Calculated properties

HfGe<sub>3</sub>O<sub>8</sub> (space group P2) by r2SCAN => volume 9.9 Å3/atom
Y<sub>7</sub>Au<sub>3</sub> (space group P6<sub>3</sub>mc) by r2SCAN => volume 28.2 Å3/atom
SrH<sub>2</sub> (space group Fm-3m) by r2SCAN => volume 16.8 Å3/atom [experiment: SrH2 (Pnma): volume = 14.93 Å³/atom (293 K, diffraction)]
NaInTe<sub>2</sub> (space group I-42d) by PBEsol => volume 37.5 Å3/atom [experiment: NaInTe2 (I4/mcm): volume = 31.53 Å³/atom (diffraction)]
Zr2Sn2PtS10 (space group P-3m1), at 1.5 GPa by rVV10 => volume 21.6 Å3/atom
Ce2InGe2 (space group P4/mbm) by r2SCAN => volume 25.1 Å3/atom [experiment: volume = 25.06 Å³/atom (diffraction)]
ordered Mg<sub>0.4</sub>Cd<sub>0.2</sub>Hg<sub>0.2</sub>Zn<sub>0.2</sub>Te (space group Cm) by PBEsol => volume 32.6 Å3/atom
SnMoO<sub>4</sub> (space group I4<sub>1</sub>md) by CHGNet 0.3.0 (machine-learned potential) => volume 12.4 Å3/atom
CaZrSb (space group P4/nmm) by r2SCAN+rVV10 => volume 26.5 Å3/atom
CoAsO<sub>4</sub> (space group C2/m) by PET-OMAD-S+D3(BJ) (machine-learned potential) => volume 10.4 Å3/atom
SiO<sub>2</sub> (space group Pna2<sub>1</sub>) by rigid-ion Morse (force field) (remark: doubtful) => volume 15.1 Å3/atom [experiment: SiO2 (P3221): volume = 12.55 Å³/atom (diffraction)]
NdIrIn2 (space group Cmcm) by r2SCAN => volume 22.8 Å3/atom
FeCo2Ga (space group Fm-3m) by HSE06 => volume 12.0 Å3/atom [experiment: volume = 11.80 Å³/atom (diffraction)]
C14H16N2O5S (space group P-1) by r2SCAN+rVV10 => volume 9.4 Å3/atom
RbN<sub>3</sub> (space group P4/mmm) by HSE06 => volume 20.2 Å3/atom
Ba<sub>8</sub>Ti<sub>3</sub>Nb<sub>4</sub>O<sub>24</sub> (space group P3m1) by r2SCAN => volume 14.1 Å3/atom
AuBi3O6 (space group P2/m) by PBEsol => volume 15.3 Å3/atom
Na3Zn2SbO6 (space group C2/m) by HSE06 => volume 11.2 Å3/atom
CsTlGeS3 (space group P-1) by r2SCAN+rVV10 => volume 30.1 Å3/atom
Mg<sub>2</sub>BiSbN<sub>4</sub> (space group Pmn2<sub>1</sub>) by MACE-MPA-0+D3(BJ) (machine-learned potential) (remark: doubtful: it relaxed to a cell whose proportions differ from the given one's by over 8%) => volume 15.0 Å3/atom
Al<sub>4</sub>NP<sub>2</sub>As (space group R3m) by PET-OMat-S (machine-learned potential) => volume 18.7 Å3/atom
YPt<sub>2</sub>Ge<sub>2</sub> (space group I4/mmm) by PBEsol => volume 18.1 Å3/atom
Ti<sub>3</sub>Nb<sub>2</sub>Rh (space group Cmmm) by r2SCAN => volume 16.3 Å3/atom
BaMgIn2 (space group R-3m) by r2SCAN => volume 32.9 Å3/atom